Computed values

Y2Co5B4 in Fmmm by r²SCAN -> atomic volume 11.2 Å^3/atom
ordered ScTe0.5S0.5(11-20) surface in R3m, 7.5 Å film by r²SCAN -> nearest-neighbor distance averaged over all atoms 2.580 Å, slab thickness between the outermost nuclei 6.559 Å, shortest interatomic contact 2.449 Å
ordered Cu2Sn0.5Ge0.5S3 in P1, 2 + 2 superlattice by PBEsol -> atomic volume 18.8 Å^3/atom
amorphous Ga18S49Se33 by r2SCAN+rVV10 (remark: a learned potential made the glass; this method failed its lab check; its conductivities tend to be low) -> 600 K thermal conductivity by the Allen-Feldman (AF) method 0.163 W m-1 K-1
Pt2K3S4 in Cmcm by r2SCAN+rVV10 -> E_f -0.96 eV/atom
AlZn3Ag2 in C2/c by r²SCAN -> average volume of silver atoms by Bader partitioning 18.5 Å^3, average volume of zinc atoms by Bader partitioning 14.5 Å^3, average volume of aluminum atoms by Bader partitioning 12.2 Å^3
Ag3ScY in Cmcm by r²SCAN -> average DOS within approximately ±0.4 eV of the Fermi level 0.624 states/eV per atom, maximum zone-centre vibrational frequency of the computational cell 191.8 cm⁻¹, mixing energy relative to Sc2Ag3 and Y2Ag3 in the I4/mmm structure 13.69 meV per atom
HoB2C2 in P4/mbm, holes by HSE06 -> Seebeck coefficient S at T = 900 K and doping concentration 1e+18 cm⁻³ -12 μV/K, Seebeck coefficient S at T = 900 K and doping concentration 1e+19 cm⁻³ -12 μV/K, Seebeck coefficient S at T = 900 K and doping concentration 1e+20 cm⁻³ -12 μV/K, Seebeck coefficient S at T = 900 K and doping concentration 1e+21 cm⁻³ -13 μV/K
Mo2N in P-31m by LDA -> atomic volume 11.8 Å^3/atom; vs experiment: Mo2N (I41/amd): volume 11.76 Å³/atom (diffraction)
Fm-3m Au(111) on Fm-3m CaO(100) by r2SCAN+rVV10 with HSE06 band edges (remark: this method failed a lab check: a barrier's change between two metals on one substrate) -> φBn 3.86 eV, φBp 1.45 eV
Sr2BaAsN in P4/mmm by r2SCAN+rVV10 -> B/G ratio 1.33, longitudinal wave velocity 4.58 km/s, transverse sound velocity 2.80 km/s, average acoustic velocity 3.10 km/s, Debye temperature TD 304 K, κ_min 0.62 W m-1 K-1
ZnRu5Sc6 in Immm by r²SCAN -> atomic volume 16.6 Å^3/atom
Bi3O4F in R-3m by r2SCAN shifted to the HSE06 gap -> direct absorption onset at α = 1 μm⁻¹ 3.47 eV, computed onset energy in excess of the band gap Eg 0.12 eV, direct absorption onset at α = 10 μm⁻¹ 4.15 eV, direct absorption coefficient at 589 nm 0.00 per μm, ideal solar cell efficiency η (thickness L = 0.5 μm, direct absorption) 1.2 %
SnCr2MnO6 in R3 by r2SCAN+U -> Ps 84.6 μC/cm2, switching energy barrier ΔE (upper limit) 130 meV per atom, upper bound on the polar well depth 130 meV per atom, ideal polarisation reversal field (upper limit) 36.4 MV/cm, E_nonpolar − E_polar 130 meV per atom
Pd8Al in I4/mmm by r²SCAN -> elastic stiffness C11 271 GPa, elastic stiffness C12 113 GPa, elastic stiffness C13 170 GPa, elastic stiffness C33 217 GPa, elastic stiffness C44 79.0 GPa, elastic stiffness C66 22.9 GPa
Mg2Pt3Si5 in Cmc21 by r²SCAN -> worst-axis ρ0λ 59.1 ×10⁻¹⁶ Ω m²
ordered Cd0.5Zn0.5Te in Cm, substitutional Dy impurity at the Cd site (Dy_{Cd}), site 2a at 0 0 0, in the growth that favours it most by r2SCAN+rVV10 with HSE06 band edges (remark: further charges may be stable) -> formation energy in the +1 charge state with the Fermi level at the valence band maximum 0.22 eV, formation energy in the -1 charge state with the Fermi level at the valence band maximum 3.83 eV, formation energy in the -2 charge state with the Fermi level at the valence band maximum 6.17 eV
CaMgSi in Pnma by r2SCAN + SOC (remark: The undoped crystal's own electrons and holes change the coefficient by 10 μV/K or more up to 10¹⁸ per cm³ at 300 K, up to 10¹⁹ at 600 K and up to 10²⁰ at 900 K, and the second set's often at heavier doping and lower temperature too. Those values, of which some even have their sign reversed, hang on the gap, and on giving electrons and holes the same relaxation time. r2SCAN usually makes a gap too narrow. HSE06 gives these bands a gap of 0.29 eV) -> intrinsic Seebeck coefficient along the a axis at 900 K 89 μV/K, intrinsic Sbb(600 K) -153 μV/K, intrinsic Sbb(900 K) -102 μV/K
InAsTe3 in P21/m by HSE06 + SOC -> S_undoped(300 K) -49 μV/K, S_undoped(600 K) -59 μV/K, S_undoped(900 K) -90 μV/K
ordered Hf0.5Ti0.5P in P-3m1 by r²SCAN -> bulk elastic modulus 146 GPa
NbInBaO5 in C2/c by r²SCAN -> In quadrupolar coupling constant CQ (absolute value) 75.9 MHz, highest In NQR frequency 12.5 MHz, niobium electric field gradient (Vzz) 2.59 ×10²¹ V/m², quadrupole asymmetry parameter for niobium 0.10, Nb quadrupolar coupling constant CQ (absolute value) 20.1 MHz, highest Nb NQR frequency 3.34 MHz
Al5CuIrTi in P3m1 by HSE06 (remark: doubtful: it includes the strain energy of another functional's geometry) -> E_f -0.50 eV/atom
Mo2Nb3Ta2 in R-3m by r²SCAN -> 450 nm reflectance 56 %, 550 nm reflectance 57 %, 633 nm reflectance 59 %, 650 nm reflectance 60 %
orthorhombic antimony selenide in Pnma, -1% biaxial strain in the (100) plane by rVV10 -> atomic volume 28.6 Å^3/atom; vs experiment: unstrained Sb2Se3 (Pnma): volume 27.09 Å³/atom (diffraction)
bismuth tungstate in Pca21, missing O atom (V_{O}), site 4a at 0.24 0.5 0.78, in the growth that favours it most by r2SCAN with HSE06 band edges (remark: further charges may be stable) -> formation energy in the +2 charge state with the Fermi level at the valence band maximum -4.03 eV, formation energy in the +1 charge state with the Fermi level at the valence band maximum -1.04 eV, formation energy in the 0 charge state with the Fermi level at the valence band maximum 1.51 eV
Cr4MgS8 in R3m by HSE06 -> computed energy gap for one spin direction 2.40 eV
potassium tantalate in Pm-3m, -2% biaxial strain in the (110) plane by MACE-MPA-0 (machine-learned potential) -> atomic volume 12.7 Å^3/atom; vs experiment: unstrained KTaO3 (Pm-3m): volume 12.69 Å³/atom (298 K, diffraction)
Bi2SeS2(101) surface in Immm, Bi termination above S by r2SCAN+rVV10 -> out-of-plane displacement of outer bismuth atoms (positive away from the slab centre) -0.25 Å
Fe5NiSi2 in P-4m2 by r²SCAN -> nickel electric field gradient (Vzz) 1.40 ×10²¹ V/m², quadrupole asymmetry parameter for nickel 0.00, Ni quadrupolar coupling constant CQ (absolute value) 5.47 MHz, highest Ni NQR frequency 2.73 MHz, silicon electric field gradient (Vzz) -0.74 ×10²¹ V/m², quadrupole asymmetry parameter for silicon 0.96
Hf3YN4 in P63/mmc by r²SCAN -> calculated density 11.55 g/cm³, E_hull (compound itself excluded from the hull) 39 meV per atom, cohesive energy 7.20 eV/atom, electronic DOS g(EF) 0.28 per eV per atom
Hf2PbSrO6 in Amm2, substitutional Au impurity at the Pb site (Au_{Pb}), 1 in 4 by r²SCAN -> net spin magnetization integrated over the cell 1 μ_B, highest spin moment of any atom 0.513 μ_B
HgLiCl3 in C2/m by r2SCAN+D3(BJ) (remark: without LO-TO splitting) -> highest Γ-point phonon frequency 318 cm⁻¹